Computed values

Calculations on dimagnesium silicide (#225) with r2SCANh yield a volume of 21.0 Å³ per atom. In experiments on Mg2Si (Fm-3m), the volume is 21.22 Å³/atom (diffraction).
With r2SCAN+rVV10, we obtain for HgAs (#166) a volume of 27.0 Å³ per atom.
Calculations on TaVSbTe6 (C2/c) with r2SCAN+rVV10 yield a volume of 28.9 Å³ per atom.
With GGA-PBEsol, we obtain for ordered In0.5Ga2.5N2As (#1) a volume of 15.1 Å³ per atom.
Calculations on cubic Laves phase Rh2Pu with r²SCAN yield a volume of 17.7 Å³ per atom. In experiments on it, the volume is 17.49 Å³/atom (diffraction).
With r2SCAN+rVV10, we obtain for C7H10N2O2 (#2) (pressure: 4 GPa) a volume of 6.9 Å³ per atom. Measurements on C7H10N2O2 (P-1) at ambient pressure find a volume of 9.08 Å³/atom (diffraction).
With r2SCAN+U, we obtain for Mn7P6O24 (#2) a volume of 11.6 Å³ per atom.
Calculations on SrSe3 (#138) with r2SCAN+rVV10 yield a volume of 26.3 Å³ per atom.
Calculations on In4CuRh3 (#123) with GGA-PBEsol yield a volume of 16.2 Å³ per atom.
With PBE0-1/3, we obtain for Rb3KO2 (P-4m2) a volume of 24.7 Å³ per atom.
Calculations on CaCd2ZnS4 (R3m) with GGA-PBEsol yield a volume of 24.5 Å³ per atom.
Calculations on CrGe2 (I4/mmm) with r²SCAN yield a volume of 15.4 Å³ per atom.
With r²SCAN, we obtain for Al3Ga6Ag (#36) a volume of 18.8 Å³ per atom.
With r²SCAN, we obtain for AlZnPt2Sr2 (#72) a volume of 23.1 Å³ per atom.
With r²SCAN, we obtain for Y3Ni2Ge4 (C2/m) a volume of 19.4 Å³ per atom.
Calculations on FrVI3 (P63/mmc) with r2SCAN+U+rVV10 yield a volume of 39.2 Å³ per atom.
Calculations on ordered CdSe0.5S0.5 (#122) with HSE yield a volume of 27.1 Å³ per atom.
With r2SCAN+U, we obtain for Cr3Sr5O12Cl (#173) a volume of 15.5 Å³ per atom. In the lab, it shows a volume of 15.49 Å³/atom (diffraction).
Calculations on Sn2CdPbSe4 (#12) (under biaxial strain of -1.5% in the (010) plane) with GGA-PBEsol yield a volume of 25.5 Å³ per atom.
With rSCAN, we obtain for half-Heusler titanium nickel stannide a volume of 17.1 Å³ per atom. Measurements on it find a volume of 17.47 Å³/atom (diffraction).
With rev-vdW-DF2, we obtain for rhodium monoboride (#109) a volume of 10.4 Å³ per atom.
With HSE, we obtain for CsVOBr4 (C2) a volume of 35.0 Å³ per atom.
With MACE-MPA-0 (machine-learned potential), we obtain for CuCo6Ta (#123) (+2% uniaxial strain parallel to [001]) a volume of 11.8 Å³ per atom.
Calculations on HfSc2Sr3O9 (#164) with MACE-MPA-0 (machine-learned potential) yield a volume of 14.1 Å³ per atom.
With vdW-DF-cx, we obtain for Ta3SeS8 (P21/m) a volume of 18.2 Å³ per atom.
Calculations on NiAs-type SnIr (under biaxial strain of -1.5% in the (11-20) plane) with DFT-LDA yield a volume of 18.9 Å³ per atom. Experiment gives unstrained SnIr (P63/mmc) a volume of 19.05 Å³/atom (diffraction).
With r2SCAN+U, we obtain for V2O3F (#38) a volume of 10.5 Å³ per atom.
With r²SCAN, we obtain for Pd6Ge2S (P-62m) a volume of 15.0 Å³ per atom.
With r2SCAN+U, we obtain for URbBr5 (#15) a volume of 40.6 Å³ per atom.
With r²SCAN, we obtain for VTiB3 (#63) a volume of 8.7 Å³ per atom.
With PET-OMat-S (machine-learned potential), we obtain for chalcopyrite copper indium selenide (#122) a volume of 25.4 Å³ per atom. Measurements on CuInSe2 (I-42d) find a volume of 24.24 Å³/atom (diffraction).
With r²SCAN, we obtain for IrMnMoGe (#216) (-1% uniaxial strain parallel to [001]) (remark: doubtful) a volume of 14.0 Å³ per atom.